We ran RPBE on Be3P2 (space group Ia-3) (compare: elements) and found that its GGA-RPBE atomic volume is 13.53 Å3/atom and its ΔEf (RPBE) is -0.241 eV/atom. We ran RPBE on tetragonal zirconium dihydride (compare: elements) and found that its GGA-RPBE atomic volume is 9.35 Å3/atom and its ΔEf (RPBE) is -0.479 eV/atom. As measured, ZrH2 (I4/mmm) has a volume of 9.09 Å³/atom (diffraction) and a formation enthalpy of -40.4 kcal/mol (single crystal, 298.15 K). When cobalt metastannate (space group #148) (compare: mixture) is calculated with RPBE, the GGA-RPBE atomic volume is 12.09 Å3/atom, the ΔEf (RPBE) is -1.023 eV/atom and the largest atomic magnetic moment calculated with the RPBE functional is 2.49 μ_B. When RhPdAs (rhodium palladium arsenide) (space group #62) (compare: mixture) is calculated with RPBE, the GGA-RPBE atomic volume is 15.70 Å3/atom and the ΔEf (RPBE) is -0.414 eV/atom. When β-lithium aluminum hydride (compare: structure) is calculated with RPBE, the GGA-RPBE atomic volume is 9.52 Å3/atom and the ΔEf (RPBE) is -0.079 eV/atom. When LiAlH4 (P21/c) is measured, the volume is 11.47 Å³/atom (diffraction) and the formation enthalpy is -116.3 kJ/mol (298.15 K). When RhSn2 (space group I4/mcm) (compare: structure) is calculated with RPBE, the GGA-RPBE atomic volume is 20.71 Å3/atom and the ΔEf (RPBE) is -0.345 eV/atom. Experimentally, it has a volume of 19.37 Å³/atom (diffraction). We ran RPBE on the Ir-Al compound IrAl3 (space group #194) (compare: elements) and found that its GGA-RPBE atomic volume is 15.84 Å3/atom and its ΔEf (RPBE) is -0.650 eV/atom.